crystal & symmetry & case & functional & remark & result & experiment \\
\hline
RuIrGaAl & Pmmm & - & r2SCAN & - & interband part of Im ε(ω) at a photon energy of 0.5 eV 33; interband part of Im ε(ω) at a photon energy of 0.75 eV 12; interband part of Im ε(ω) at a photon energy of 1 eV 7.2; interband part of Im ε(ω) at a photon energy of 1.25 eV 5.9; interband part of Im ε(ω) at a photon energy of 1.5 eV 5.3; interband part of Im ε(ω) at a photon energy of 2 eV 7.4 & - \\
V2WO6 & P42/mnm & - & r2SCAN+U & One compound that might be among its lowest competing phases, W25O73 (from the Materials Project, space group P2/c, with 196 atoms in its primitive cell), went uncalculated, so the energy above the hull may be too low & energy above hull (E$_{hull}$) 0.0 meV per atom & - \\
GdTeCl & P4/nmm & - & r2SCAN+rVV10 shifted to the HSE06 gap & - & calculated absorption onset energy minus bandgap 0.39 eV; optical absorption edge at 10 μm⁻¹ (direct transitions only) 2.08 eV; linear absorption coefficient (direct transitions, 589 nm) 11 per μm; theoretical maximum power conversion efficiency of a 0.5 μm thick solar cell from direct absorption 23.5 % & - \\
Ir$_5$NiSe$_8$ & F$\bar{4}$3m & in the unit cell of Co$_5$NiSe$_8$ & r2SCAN & - & DOS near E$_F$ (about ±0.4 eV) 0.384 states/eV per atom & - \\
HgPbS2 & P-4m2 & at 0.5 GPa & r2SCAN & without LO-TO splitting & highest-frequency Γ mode without LO–TO splitting 255 cm-1 & - \\
SrO$_2$ & Pnma & free carriers (electrons) & r2SCAN with spin–orbit coupling & - & maximum PF/τ at 300 K 16 ×10¹⁰ W/(m K² s); maximum PF/τ at 600 K 43 ×10¹⁰ W/(m K² s); maximum PF/τ at 900 K 69 ×10¹⁰ W/(m K² s) & - \\
half-Heusler HfCoBi & F-43m & - & r2SCAN & signs depend on the cell's orientation & piezoelectric strain tensor component d$_{14}$ -10.7 pC/N & - \\
MnScInSe3 & Cmcm & - & r2SCAN+rVV10 & - & electron effective mass m$_e$* along the c direction 1.0 mₑ; conduction-band effective mass along a 1.6 mₑ; electron mass parallel to the b-axis 1.8 mₑ & - \\
Mg$_2$Rh & - & (110) slab, roughly 11 angstroms thick & rMS-RPBEl & - & DOS near E$_F$ (about ±0.2 eV) 0.448 states/eV per atom & - \\
AgMg$_2$InSe$_4$ & Cm & - & HSE06 with spin–orbit coupling & - & undoped thermopower S at 600 K with relaxation time inversely proportional to the DOS -943 uV/K; undoped thermopower S at 900 K with relaxation time inversely proportional to the DOS -625 uV/K & - \\
VPd3 & Pm-3m & (111) surface, ending in VPd3 over VPd3 & r2SCAN & - & mean in-plane tensile surface stress 1.7 N/m & - \\
Er$_2$Re$_3$Si$_5$ & P4/mnc & - & r2SCAN & - & ρ × λ (worst axis) 74.4 ×10⁻¹⁶ Ω m² & - \\
Cu3Au-type Ni$_3$Pt & - & - & r2SCAN & - & differential Raman cross section per unit volume of the strongest line 0 ×10⁻⁹ per cm per sr; combined scattering efficiency of all Raman-active modes 0 ×10⁻⁹ per cm per sr & - \\
amorphous Ge-S-Te (40 at.% S and 14 at.% Te, balance Ge) & - & - & r2SCAN+rVV10 & a learned potential made the glass; its conductivities tend to be high & Cahill-Pohl minimum thermal conductivity at 300 K 0.40 W/(m K); high-temperature amorphous limit of thermal conductivity (Cahill–Pohl) 0.41 W/(m K); longitudinal elastic wave speed 3.03 km/s; shear wave velocity 1.69 km/s & - \\
orthorhombic LaGaO3 & Pnma & Nd on La's site, in the growth that favours it most & r2SCAN with HSE06 band edges & further charges may be stable & defect formation energy at mid-gap 0.04 eV & - \\
BaAgBi & P6$_3$/mmc & - & PBEsol & - & formation energy per atom -0.68 eV per atom & - \\
Sc3PdGaAl2Ge2 & Amm2 & - & r2SCAN & - & V$_{zz}$(Pd) 0.57 ×10²¹ V/m²; asymmetry parameter of the electric field gradient at Pd 0.07; unsigned quadrupole coupling constant (QCC) of Pd 9.16 MHz; highest ν$_{NQR}$(Pd) 2.75 MHz; V$_{zz}$(Ga) -5.49 ×10²¹ V/m²; asymmetry parameter of the electric field gradient at Ga 0.21 & - \\
Ba$_3$PBr$_2$ & Fddd & - & r2SCAN+rVV10 & - & N(E$_F$) 0.37 per eV per atom & - \\
CmOI & P4/nmm & - & r2SCAN+rVV10 & - & bandgap calculated with spin–orbit coupling (SOC) 3.15 eV & - \\
(001)-oriented Pb$_2$SO$_4$F$_2$ surface & C2/c & 8.2 Å slab & HSE06 & - & average distance from each atom to its closest neighbor 1.870 Å; slab thickness between the outermost nuclei 6.455 Å; separation of the closest pair of atoms 1.470 Å & - \\
LiIn$_3$GaP$_3$TeS & C2 & - & r2SCAN+rVV10 & - & volume 24.9 A^3/atom & - \\
Ta$_9$NbSeS$_3$ & P4mm & - & r2SCAN+rVV10 & - & number of 3p electrons per sulfur atom in filled states 4.4; DOS-weighted average of E − E$_F$ over occupied S 3p states -5.68 eV & - \\
BeSnAsP & I212121 & Sn vacancy, in the growth that favours it most & r2SCAN with HSE06 band edges & - & formation energy at the VBM for charge state +2 1.98 eV; formation energy at the VBM for charge state +1 1.81 eV; formation energy at the VBM for charge state 0 1.96 eV; formation energy at the VBM for charge state -1 4.28 eV; formation energy at the VBM for charge state -2 5.22 eV; formation energy at the VBM for charge state -3 6.45 eV & - \\
InAlB2N4 & Pm & -0.75% uniaxial strain along [001] & PBEsol & - & E(ε) − E(0) 0.674 meV per atom; longitudinal stress in uniaxial tension (+) or compression (−) -2.985 GPa & - \\
OsTb$_{6}$I$_{10}$ & #2 & - & r2SCAN+rVV10 & - & average on-site harmonic force constant for terbium 109 N/m; average on-site harmonic force constant for osmium 253 N/m; average on-site harmonic force constant for iodine 53 N/m & - \\
Y$_3$MgCu$_2$AgIn$_2$ & Amm2 & - & r2SCAN & - & ρ × λ (worst axis) 29.1 ×10⁻¹⁶ Ω m² & - \\
(100)-oriented BaSr$_3$Ti$_4$O$_{12}$ surface & I4mm & terminated by BaSr$_3$O$_4$ over Ti$_4$O$_8$, from the bulk band edges & r2SCAN & - & surface EA 1.27 eV & - \\
Na$_2$WCl$_6$ & P2$_1$/c & - & HSE06 & - & calculated E$_{gap}$ 1.55 eV & - \\
Ca2HfO4 & Pbam & N on O's site, site 4g at 0.23 0.04 0, in the growth that favours it most & r2SCAN with HSE06 band edges & - & formation energy at the VBM for charge state 0 2.01 eV; formation energy at the VBM for charge state -1 4.02 eV & - \\
interface between VNi$_3$ and ZnO(0001) & - & - & r2SCAN & - & areal energy density of the interface 1.98 J m-2 & - \\
antifluorite Li$_2$O & - & +2.4% biaxial strain parallel to (110), zero out-of-plane strain & r2SCAN & - & softest optical mode frequency at q = 0 (negative if unstable) 398.1 cm-1; mean electronic dielectric constant ε$_∞$ 2.746; directionally averaged long-wavelength refractive index 1.657 & unstrained Li2O (Fm-3m): electronic permittivity = 2.68 (infrared reflectivity); unstrained Li2O (cubic, Fm-3m): refractive index = 1.644 (at 589 nm, 298 K) \\
CsRbSn$_2$O$_3$ & R$\bar{3}$m & ε$_{biax}$ = -2.4% in the (10$\bar{1}$0) plane & HSE06 & - & softest optical mode frequency at q = 0 (negative if unstable) 49.33 cm-1 & - \\